First-principles data

## Na2SO4 (space group I-42m)
HSE results
calculated smallest direct band-gap energy Eg,dir: 6.79 eV
ρ_calc: 2.08 g/cm^3
energy above the convex hull of competing phases: 15 meV atom⁻¹
experiment: Na2SO4 (thenardite, Fddd): density = 2.7 g/cm³

## F4Ti (space group I4/mmm), no spin
r²SCAN+U results
calculated smallest direct band-gap energy Eg,dir: 3.73 eV

## AcKO6Tc2 (space group P4/mmm)
r²SCAN+rVV10 results
calculated smallest direct band-gap energy Eg,dir: 1.70 eV

## InLi5O4 (space group Fmmm)
r²SCAN results
calculated smallest direct band-gap energy Eg,dir: 2.73 eV

## K4PdSe5 (space group Pmma)
HSE results
calculated smallest direct band-gap energy Eg,dir: 1.83 eV

## SrAgP (space group P63/mmc)
r²SCAN results
calculated smallest direct band-gap energy Eg,dir: 0.59 eV

## Cd3SiO5 (space group P4/nmm)
HSE results
calculated smallest direct band-gap energy Eg,dir: 2.52 eV

## B3BiO6 (space group R3)
HSE results
calculated smallest direct band-gap energy Eg,dir: 6.55 eV
calculated energy gap including spin-orbit interaction: 5.42 eV
ρ_calc: 4.48 g/cm^3
energy above the convex hull of competing phases: 36 meV atom⁻¹
experiment: B3BiO6 (C2): band gap = 4.55 eV (single crystal); B3BiO6 (C2): density = 4.9 g/cm³